Task: estimate the PBEsol result for L12 Ni₃Ge (under biaxial strain of -1.5% in the (111) plane).
Answer: lowest zone-centre optic mode frequency (negative when imaginary) 170.3 cm^-1

Q: What does r2SCAN with HSE06 band edges give for a Sr-site vacancy (VSr) in Sr₃CaO₄ (No. 65) (at (0, 0, 0) on Wyckoff site 2a, growth optimized to form this defect) (remark: further charges may be stable)?
A: The formation energy ΔE_f with the Fermi level at the center of the bandgap is -0.07 eV.

Q: What does r²SCAN give for Mn3Sn2Ge (P6/mmm)?
A: The interband ε_2 at 3 eV is 11 and the interband ε_2 at 5 eV is 12.

Q: What does r2SCAN+rVV10 give for HgNp₂Br₈ (No. 12)?
A: The DOS effective mass m_d* of the conduction band is 9.2 m_0, the N_C (300 K) is 7e+20 cm⁻³, the ΔE to next CB (same spin) is 0.00 eV, the effective mass (holes) is 0.80 m_0, the valence-band density-of-states effective mass is 1.2 m_0 and the effective valence band density of states (300 K) is 3.4e+19 cm⁻³.

Task: estimate the r2SCAN+rVV10 result for non-crystalline Ta₂O₅-MgO (47.1 mol% Ta₂O₅, balance MgO) (remark: a learned potential made the glass).
Answer: Cahill-Pohl minimum thermal conductivity at 300 K 0.86 W/m·K, high-temperature k_min from the Cahill model 0.94 W/m·K, longitudinal sound velocity 4.48 km s⁻¹ and shear-wave velocity V_S 2.41 km s⁻¹

Experimentally, HfPt (Pm-3m) has a volume of 16.85 Å³/atom (diffraction).
Task: estimate the r²SCAN result for B33 HfPt (Cmcm).
Answer: volume per atom 18.6 Å^3/atom

Task: estimate the HSE06 result for BaNiTeO6 (P312).
Answer: computed smallest valence-to-conduction band separation at the same k-point 3.16 eV and bandgap calculated with spin–orbit coupling (SOC) 3.12 eV

Q: What does r2SCAN+rVV10 give for Cs5As2Cl2 (Cmce)?
A: The energy above the convex hull is 16 meV/atom, the cohesive energy is 2.76 eV per atom and the density is 4.07 g/cm^3.

Q: What does LDA give for Cs₂NbI₆ (No. 225) (remark: doubtful: it includes the strain energy of another functional's geometry)?
A: The formation energy per atom is -1.44 eV per atom.

Q: What does r²SCAN give for Sc₈IrGa₂ (No. 12)?
A: The rigidity modulus is 35.6 GPa, the Young's modulus E is 92.6 GPa, the Poisson's ratio is 0.30, the density is 4.95 g/cm^3, the hydrostatic bulk modulus is 76.8 GPa and the elastic anisotropy (universal index) is 0.68.

Q: What does r²SCAN give for the (010) surface of CuBSSe (No. 9) (3.6 Å thick film)?
A: The surface energy is 0.22 J/m^2.

As measured, SbSBr (Pnma) has an optical gap of 2.2 eV (approximate, light absorption).
Task: estimate the LAK result for SbSBr (No. 62).
Answer: computed smallest valence-to-conduction band separation at the same k-point 2.27 eV

Task: estimate the HISS result for BaIrNiCu (No. 160) (under biaxial strain of +0.8% in the (0001) plane).
Answer: computed bandgap energy 0.00 eV

Q: What does r2SCAN+U give for Nd₂Mo₂O₇ (No. 88)?
A: The highest phonon frequency ω_max is 708 cm^-1, the mean phonon frequency is 330 cm^-1, the Debye temperature Θ_D based on the mean phonon frequency ⟨ω⟩ is 633 K, the largest gap in the vibrational density of states (VDOS) is 59 cm^-1, the energy of zero-point lattice vibrations is 61.3 meV/atom and the specific heat c_v at 298 K is 0.366 J g⁻¹ K⁻¹.

Q: What does r²SCAN give for the 99Ru Mössbauer spectrum of LaRu₂PN (No. 63)?
A: The δ(Ru) relative to metallic Ru is -0.40 mm/s, the eQV_zz(Ru) is 0.42 mm/s, the V_zz(Ru) is 5.45 ×10²¹ V/m² and the EFG asymmetry parameter η at the Ru site is 0.71.

Q: What does HSE06 give for C₉H₁₀NO₉Tb (No. 2) (remark: 4f levels left out)?
A: The computed smallest valence-to-conduction band separation at the same k-point is 3.77 eV.

Task: estimate the r²SCAN result for LiSiON (No. 29).
Answer: pressure derivative of the band gap 73.1 meV/GPa, computed bandgap volume deformation potential α_V -8.06 eV, computed logarithmic volume derivative of the minimum direct bandgap -9.16 eV and hydrostatic bulk modulus 110 GPa

Q: What does r2SCAN+rVV10 shifted to the HSE06 gap give for K₄Pu₃SbS₈ (No. 166)?
A: The refractive index extrapolated to infinite wavelength is 2.30, the optical permittivity ε_opt is 5.28, the real refractive index (589 nm) is 2.45, the zero-frequency electronic birefringence Δn(0) is 0.259, the 589 nm birefringence is 0.364 and the E_onset (direct absorption, α = 1/μm) is 2.56 eV.

Task: estimate the r²SCAN result for 4H-SiC(0001) contacted by TaB.
Answer: γ_int 2.88 J/m^2

Q: What does HSEsol give for CrPd4Au4 (I4/mmm) (remark: not the ground state)?
A: The magnetic moment per atom is 0.46 Bohr magnetons per atom.

Task: estimate the r²SCAN result for CaAg₃ (No. 59).
Answer: V_zz(Ca) -0.21 ×10²¹ V/m², EFG asymmetry parameter η at the Ca site 0.15, magnitude of e²qQ/h at the Ca site 0.207 MHz and highest nuclear quadrupole resonance frequency of calcium 0.044 MHz

Q: What does r2SCAN shifted to the HSE06 gap give for SrTeO₃ (No. 5)?
A: The refractive index extrapolated to infinite wavelength is 1.85, the optical permittivity ε_opt is 3.43, the real refractive index (589 nm) is 1.89, the zero-frequency electronic birefringence Δn(0) is 0.088, the 589 nm birefringence is 0.097 and the V_d is 30.

Q: What does r²SCAN give for Ti₂Bi (No. 63)?
A: The formation energy per atom is -0.18 eV per atom.

Q: What does LDA give for PbZnTe₂ (No. 160) (under biaxial strain of -2% in the (0001) plane)?
A: The hole effective mass m_h* harmonically averaged over directions is 0.269 m_0, the energy difference ΔE with respect to the unstrained lattice is 4.904 meV/atom and the direction-averaged in-plane stress σ_ip (positive for tension) is -1.242 GPa.

Task: estimate the HSE06 result for Cd₃ZnS₄ (No. 160).
Answer: computed bandgap energy 2.26 eV

Task: estimate the r²SCAN result for V₄SnC₂As (No. 187).
Answer: J_s 0.12 T and spin polarisation at the Fermi level 10 %

Task: estimate the AMSET (on r2SCAN's bands) result for SnSe₂ (No. 14).
Answer: electron mobility (μ_e) in the PD 81.9 cm² V⁻¹ s⁻¹ and hole mobility in the photodiode 2.4 cm² V⁻¹ s⁻¹

Q: What does r²SCAN give for MnFe₅CoGe (No. 10)?
A: The volume per atom is 11.9 Å^3/atom.

Task: estimate the PBEsol result for a neutral Sr antisite on the Sn site (SrSn) (site 2 of 3) in Sr₂MgGa₃Sn₄ (No. 115) (30-atom simulation cell, with respect to the elemental phases).
Answer: defect formation enthalpy ΔH_f 0.16 eV

Q: What does r2SCAN with HSE06 band edges give for a Si-on-B substitution (SiB) in CaB₄O₇ (No. 31) (4b position, fractional coordinates 0.12, 0.67, 0.49, optimal growth conditions for forming the defect)?
A: The formation energy ΔE_f with the Fermi level at the center of the bandgap is 1.73 eV.

Q: What does HSE06 with spin–orbit coupling give for hole carriers in CuGaTeS (No. 9)?
A: The maximum S²σ/τ at 300 K for abs(S) ≥ 100 μV/K is 5.9 ×10¹⁰ W/(m K² s).

Q: What does r²SCAN give for Mg8AgIn2 (P4/mmm)?
A: The formation energy per atom is -0.08 eV per atom.